r2SCAN meta-GGA gives Ga$_{2}$Ru$_{2}$Sc (space group P4/mbm) a cell volume per atom of 15.1 Å^3/atom.
r²SCAN+U predicts that V$_{2}$LaSr$_{3}$O$_{8}$ (space group Amm2) has a cell volume per atom of 13.3 Å^3/atom.
As measured, unstrained TiPd3 (Pm-3m) has a volume of 13.94 Å³/atom (diffraction). r2SCAN meta-GGA gives L12 TiPd3 (space group Pm-3m) (+1.5% uniaxial strain along [111]) a cell volume per atom of 14.9 Å^3/atom.
r²SCAN+rVV10 gives AlZnSbTe (space group Pmn2$_{1}$) a cell volume per atom of 28.7 Å^3/atom.
r2SCAN meta-GGA predicts that Bi$_{2}$CaO$_{4}$ (space group Pnma) has a cell volume per atom of 16.0 Å^3/atom.
TM gives CrTiNa$_{2}$Te$_{4}$ (space group P2/m) a cell volume per atom of 25.6 Å^3/atom.
rev-vdW-DF2 gives C$_{2}$HgN$_{2}$Se$_{2}$ (space group C2/m) (at p = 2 GPa) a cell volume per atom of 19.4 Å^3/atom.
r2SCAN meta-GGA predicts that HgCu$_{4}$Tb (space group F$\bar{4}$3m) has a cell volume per atom of 15.2 Å^3/atom.